Calculated properties

| Crystal | Space group | System | Theory | Remark | Result | observed |
|---|---|---|---|---|---|---|
| orthorhombic LuZrB8 (lutetium zirconium boride) | Cmmm, no. 65 | spin polarization neglected | r2SCAN | - | atomic volume 10 Å³/atom | - |
| orthorhombic ZrCrB4 (zirconium chromium boride) | Cmmm, no. 65 | - | r2SCAN | - | atomic volume 9 Å³/atom | - |
| tetragonal KCuTe2 (potassium copper telluride) | P4/nmm, no. 129 | - | r2SCAN+rVV10 | - | minimum plasma energy over polarizations 0.21 eV; solar-weighted absorptance of a planar surface 43 %; Q_LSP (−ε′/ε″) at 633 nm 1.32; spectral reflectance at 633 nm 61 % | - |
| tetragonal SrMg2Cu3As3 (strontium magnesium copper arsenide) | P4/nmm, no. 129 | - | HSE06 | - | net spin moment 0.0 μB/atom | - |
| monoclinic Ge(SO4)2 (germanium(IV) sulfate) | P21/c, no. 14 | - | r2SCANh | - | computed lowest direct bandgap 4.44 eV; mass per unit volume 3.51 g cm⁻³ | Ge(SO4)2 (phase not stated): density = 3.92 g/cm³ |
| WTiCSi | Pmm2 | - | r2SCAN | - | atomic volume 13 Å³/atom | - |
| tetragonal ordered Cd0.5Hg0.5S | P-4m2, no. 115 | - | PBEsol | doubtful | linear CTE α_avg (300 K) 3.012 10⁻⁶/K | - |
| wurtzite CdSe | P63mc | - | r2SCAN | - | atomic volume 29 Å³/atom | volume = 28.05 Å³/atom (diffraction) |
| orthorhombic Ga7P6As | Imm2, no. 44 | +1% [100] uniaxial strain | LDA | - | harmonic average of the effective mass of holes over crystal directions 0.170 m_e | - |
| tetragonal NaZnSb (sodium zinc antimonide) | P4/nmm, no. 129 | - | PBE | - | mass per unit volume 4.65 g cm⁻³; cohesive energy (E_coh) 1.94 eV/atom; DOS at the Fermi level 0.13 per eV per atom | - |
| orthorhombic Rb2O2 (dirubidium peroxide) | Immm, no. 71 | gap: G0W0, wavelength: 589, thickness: 500 | r2SCAN+rVV10 with independent particles and G0W0's gap | - | electronic contribution to the relative permittivity at the independent-particle level 2.49 | - |
| TaRhSi | Pnma | - | r2SCAN | - | G-modulus 131 GPa; Young's modulus of elasticity 336 GPa | - |